We ran r²SCAN on TiNi4Zn3 (Pmma) and found that its plasma frequency is 3.50 eV, its rms Fermi velocity is 3.88 ×10⁵ m/s, its resistivity times mean free path is 16.5 ×10⁻¹⁶ Ω m², its lowest plasma frequency is 2.36 eV, its highest plasma frequency is 4.05 eV and its resistivity times mean free path along best axis is 12.8 ×10⁻¹⁶ Ω m². We ran r²SCAN on BiNiSe (Pmn21) and found that its plasma frequency is 3.52 eV, its rms Fermi velocity is 4.57 ×10⁵ m/s, its resistivity times mean free path is 19.3 ×10⁻¹⁶ Ω m², its lowest plasma frequency is 2.99 eV, its highest plasma frequency is 3.78 eV and its resistivity times mean free path along best axis is 17.3 ×10⁻¹⁶ Ω m². When B2LaPt6 (P6/mmm, No. 191) is calculated with r²SCAN, the plasma frequency is 5.31 eV, the rms Fermi velocity is 7.94 ×10⁵ m/s, the resistivity times mean free path is 14.6 ×10⁻¹⁶ Ω m², the lowest plasma frequency is 4.67 eV, the highest plasma frequency is 5.60 eV and the resistivity times mean free path along best axis is 14.0 ×10⁻¹⁶ Ω m². When Au2InTb (Fm-3m, No. 225) is calculated with r²SCAN, the plasma frequency is 6.43 eV, the rms Fermi velocity is 9.41 ×10⁵ m/s and the resistivity times mean free path is 11.8 ×10⁻¹⁶ Ω m². When Ta (P-421m) is calculated with r²SCAN, the plasma frequency is 1.77 eV, the rms Fermi velocity is 1.71 ×10⁵ m/s, the resistivity times mean free path is 31.1 ×10⁻¹⁶ Ω m², the lowest plasma frequency is 1.69 eV, the highest plasma frequency is 1.93 eV and the resistivity times mean free path along best axis is 28.6 ×10⁻¹⁶ Ω m². When Ta (Im-3m) is measured, the plasma energy is 7.2 eV (295 K, Drude fit). When Pt2Sc5 (Ibam, No. 72) is calculated with r²SCAN, the plasma frequency is 1.95 eV, the rms Fermi velocity is 1.70 ×10⁵ m/s, the resistivity times mean free path is 24.7 ×10⁻¹⁶ Ω m², the lowest plasma frequency is 1.65 eV, the highest plasma frequency is 2.34 eV and the resistivity times mean free path along best axis is 17.5 ×10⁻¹⁶ Ω m². When Au2Ba8Rh3 (C2/m, No. 12) is calculated with r²SCAN, the plasma frequency is 1.78 eV, the rms Fermi velocity is 2.99 ×10⁵ m/s, the resistivity times mean free path is 51.5 ×10⁻¹⁶ Ω m², the lowest plasma frequency is 1.59 eV, the highest plasma frequency is 1.96 eV and the resistivity times mean free path along best axis is 46.1 ×10⁻¹⁶ Ω m². When Bi4La2Ni (P-4m2, No. 115) is calculated with r2SCAN+rVV10, the plasma frequency is 3.79 eV, the rms Fermi velocity is 5.33 ×10⁵ m/s, the resistivity times mean free path is 19.9 ×10⁻¹⁶ Ω m², the lowest plasma frequency is 1.31 eV, the highest plasma frequency is 4.54 eV and the resistivity times mean free path along best axis is 14.0 ×10⁻¹⁶ Ω m². When rutile-type IrO2 is calculated with r²SCAN, the plasma frequency is 3.96 eV, the rms Fermi velocity is 3.70 ×10⁵ m/s, the resistivity times mean free path is 12.0 ×10⁻¹⁶ Ω m², the lowest plasma frequency is 3.23 eV, the highest plasma frequency is 4.27 eV and the resistivity times mean free path along best axis is 10.7 ×10⁻¹⁶ Ω m². We ran r²SCAN on GeNiRuV (I-4m2, No. 119) and found that its plasma frequency is 2.26 eV, its rms Fermi velocity is 3.06 ×10⁵ m/s, its resistivity times mean free path is 32.3 ×10⁻¹⁶ Ω m², its lowest plasma frequency is 2.07 eV, its highest plasma frequency is 2.35 eV and its resistivity times mean free path along best axis is 29.2 ×10⁻¹⁶ Ω m². We ran r2SCAN+rVV10 on GeSe4Yb2 (P2_1/m, No. 11) and found that its plasma frequency is 0.84 eV, its rms Fermi velocity is 1.07 ×10⁵ m/s, its resistivity times mean free path is 136 ×10⁻¹⁶ Ω m², its lowest plasma frequency is 0.42 eV, its highest plasma frequency is 1.24 eV and its resistivity times mean free path along best axis is 73.0 ×10⁻¹⁶ Ω m². We ran r²SCAN on Ba3SrIr2O9 (P-3m1) and found that its plasma frequency is 1.83 eV, its rms Fermi velocity is 3.43 ×10⁵ m/s, its resistivity times mean free path is 50.5 ×10⁻¹⁶ Ω m², its lowest plasma frequency is 0.82 eV, its highest plasma frequency is 2.17 eV and its resistivity times mean free path along best axis is 36.2 ×10⁻¹⁶ Ω m². We ran r2SCAN+rVV10 on Au5Bi2Sb2 (C2/m) and found that its plasma frequency is 4.92 eV, its rms Fermi velocity is 7.76 ×10⁵ m/s, its resistivity times mean free path is 16.8 ×10⁻¹⁶ Ω m², its lowest plasma frequency is 4.16 eV, its highest plasma frequency is 5.53 eV and its resistivity times mean free path along best axis is 13.4 ×10⁻¹⁶ Ω m². When Ge4La3Rh4 (I-43m, No. 217) is calculated with r²SCAN, the plasma frequency is 1.92 eV, the rms Fermi velocity is 1.95 ×10⁵ m/s, the resistivity times mean free path is 28.6 ×10⁻¹⁶ Ω m² and the spin polarisation of current is 72 %. We ran r²SCAN on CuPZr2 (Amm2, No. 38) and found that its plasma frequency is 3.91 eV, its rms Fermi velocity is 4.35 ×10⁵ m/s, its resistivity times mean free path is 14.0 ×10⁻¹⁶ Ω m², its lowest plasma frequency is 3.05 eV, its highest plasma frequency is 4.91 eV and its resistivity times mean free path along best axis is 8.76 ×10⁻¹⁶ Ω m². When La3MgPd2 (P4/mmm) is calculated with r²SCAN, the plasma frequency is 3.92 eV, the rms Fermi velocity is 4.35 ×10⁵ m/s, the resistivity times mean free path is 14.7 ×10⁻¹⁶ Ω m², the lowest plasma frequency is 3.58 eV, the highest plasma frequency is 4.08 eV and the resistivity times mean free path along best axis is 13.7 ×10⁻¹⁶ Ω m². When Al7Ta (Fm-3m, No. 225) is calculated with r²SCAN, the plasma frequency is 5.26 eV, the rms Fermi velocity is 5.44 ×10⁵ m/s and the resistivity times mean free path is 11.5 ×10⁻¹⁶ Ω m². When Na3NpV2Se6 (C2/m) is calculated with r²SCAN, the plasma frequency is 0.45 eV, the rms Fermi velocity is 0.49 ×10⁵ m/s, the resistivity times mean free path is 128 ×10⁻¹⁶ Ω m², the lowest plasma frequency is 0.36 eV, the highest plasma frequency is 0.58 eV and the resistivity times mean free path along best axis is 89.2 ×10⁻¹⁶ Ω m². When Al2TiV (I4/mmm, No. 139) is calculated with r²SCAN, the plasma frequency is 3.75 eV, the rms Fermi velocity is 4.27 ×10⁵ m/s, the resistivity times mean free path is 16.0 ×10⁻¹⁶ Ω m², the lowest plasma frequency is 3.71 eV, the highest plasma frequency is 3.84 eV and the resistivity times mean free path along best axis is 15.5 ×10⁻¹⁶ Ω m². When CaFeP (P4/nmm, No. 129) is calculated with r2SCAN+rVV10, the plasma frequency is 1.26 eV, the rms Fermi velocity is 3.25 ×10⁵ m/s, the resistivity times mean free path is 115 ×10⁻¹⁶ Ω m², the lowest plasma frequency is 0.30 eV, the highest plasma frequency is 1.52 eV and the resistivity times mean free path along best axis is 80.2 ×10⁻¹⁶ Ω m². We ran r²SCAN on Ca2CuGa3 (Pmm2, No. 25) and found that its plasma frequency is 5.39 eV, its rms Fermi velocity is 7.71 ×10⁵ m/s, its resistivity times mean free path is 13.7 ×10⁻¹⁶ Ω m², its lowest plasma frequency is 3.92 eV, its highest plasma frequency is 7.09 eV and its resistivity times mean free path along best axis is 8.69 ×10⁻¹⁶ Ω m². We ran r²SCAN on AgAlBa (C2/m, No. 12) and found that its plasma frequency is 2.92 eV, its rms Fermi velocity is 3.94 ×10⁵ m/s, its resistivity times mean free path is 24.2 ×10⁻¹⁶ Ω m², its lowest plasma frequency is 2.32 eV, its highest plasma frequency is 3.39 eV and its resistivity times mean free path along best axis is 19.0 ×10⁻¹⁶ Ω m². When CoFe4Ti5 (P4/mmm, No. 123) is calculated with r²SCAN, the plasma frequency is 3.59 eV, the rms Fermi velocity is 3.90 ×10⁵ m/s, the resistivity times mean free path is 16.3 ×10⁻¹⁶ Ω m², the lowest plasma frequency is 3.59 eV, the highest plasma frequency is 3.60 eV and the resistivity times mean free path along best axis is 16.2 ×10⁻¹⁶ Ω m². We ran r2SCAN+U on BiCu2O3 (C2/m, No. 12) and found that its plasma frequency is 0.71 eV, its rms Fermi velocity is 2.91 ×10⁵ m/s, its resistivity times mean free path is 316 ×10⁻¹⁶ Ω m², its lowest plasma frequency is 0.17 eV, its highest plasma frequency is 1.19 eV and its resistivity times mean free path along best axis is 118 ×10⁻¹⁶ Ω m².